Computed values

Formula & Symmetry & System & Theory & Remark & Result & lab value \\
\hline
AlInO$_3$ & R3m & +1% uniaxial strain parallel to [11$\bar{2}$0] & DFT-PBEsol & - & lowest ω$_{opt}$(Γ) (< 0 if imaginary) 179.2 cm⁻¹; lattice thermal conductivity at room temperature, averaged over x, y and z 26.58 W m⁻¹ K⁻¹; κ$_L$ (⊥ c, 300 K) 28.25 W m⁻¹ K⁻¹; lattice thermal conductivity in the c direction at room temperature 23.25 W m⁻¹ K⁻¹; κ$_l$,avg (300 K, no isotope scattering) 26.63 W m⁻¹ K⁻¹ & - \\
MnTiSiO5 & P-1 & - & r²SCAN+U & - & min ω$_{opt}$(Γ) 75 cm⁻¹ & - \\
Br$_9$Cs$_2$RbSb$_2$ & P$\bar{3}$m1 & - & r²SCAN+rVV10 & - & effective hole mass parallel to the ab plane 2.1 m0; hole effective mass along the c axis 0.44 m0 & - \\
CdZn2Se3 & Imm2 & at 4 GPa & DFT-r2SCAN & - & maximum distance from Se to its first-shell neighbors 2.600 Å; volume change -5.671 % & - \\
laitakarite (Bi$_4$Se$_3$) & - & - & r²SCAN + SOC & The undoped crystal's own electrons and holes change the coefficient by 10 μV/K or more up to 10²⁰ per cm³ at 300 K, up to 10²⁰ at 600 K and up to 10²¹ at 900 K, and the second set's often at heavier doping and lower temperature too. Those values, of which some even have their sign reversed, hang on the overlap, and on giving electrons and holes the same relaxation time. r2SCAN can close a real gap. HSE06 gives these bands no gap & undoped Seebeck coefficient at room temperature -49 μV/K; undoped Seebeck coefficient at 600 K -75 μV/K; undoped Seebeck coefficient at 900 K -75 μV/K & - \\
AsLaRh & P$\bar{6}$m2 & - & DFT-r2SCAN & - & cell volume per atom 22.0 A^3/atom & AsLaRh (I41md): volume 21.84 Å³/atom (diffraction) \\
GaMgO$_4$Rh & P4$_1$22 & at a temperature of 300 K & DFT-r2SCAN & - & third-order force as a percentage of the second-order force for classical thermal displacements 14; Γ$_{4ph}$ as a percentage of Γ$_{total}$ for heat-carrying phonons 3; coherences' conductivity κ$_C$ as a percentage of total lattice thermal conductivity 1 & - \\
Ba$_2$Si$_4$Zn$_3$ & C2/m & - & DFT-r2SCAN & - & average interband ε₂ between 800 and 2500 nm 24 & - \\